Calculated properties

Formula & Space group & System & experiment & Theory & Cell volume per atom [Å3/atom] \\
\hline
Sr$_{5}$O$_{4}$ & C2/m, monoclinic & - & - & r2SCAN+rVV10 & 19.8 \\
double perovskite Sr2TiMoO6 & Fm-3m & - & - & HSE06 & 12.1 \\
Ag$_{26}$HgF$_{27}$ & Fm$\bar{3}$m, cubic & - & - & r2SCAN & 14.9 \\
Ca2H3Cl & P-3m1 & - & - & r2SCAN & 14.0 \\
Fe$_{3}$Sc$_{2}$GaO$_{9}$ & P$\bar{3}$c1, trigonal & - & - & r2SCAN+U & 10.9 \\
Ag$_{2}$HgSiS$_{4}$ & Pmn2$_{1}$, orthorhombic & -3% isotropic strain within the (001) plane & - & HSE06 & 21.8 \\
dipotassium disulfide & Immm, orthorhombic & - & - & PBEsol+D3 & 30.7 \\
MoNiAl$_{2}$ & Fm$\bar{3}$m, cubic & - & - & LDA & 12.8 \\
Ba$_{2}$AlB$_{4}$O$_{9}$Cl & P4$_{2}$nm, tetragonal & - & - & r2SCAN & 14.8 \\
BaTb$_{2}$Te$_{4}$ & Pnma, orthorhombic & - & volume = 35.22 Å³/atom (diffraction) & r2SCAN+rVV10 & 35.4 \\
Nb$_{3}$W$_{2}$Mo$_{3}$ & Immm, orthorhombic & - & - & HSE06 & 16.3 \\
carbonyl sulfide & R3m, rhombohedral & - & - & r2SCAN+rVV10 & 20.3 \\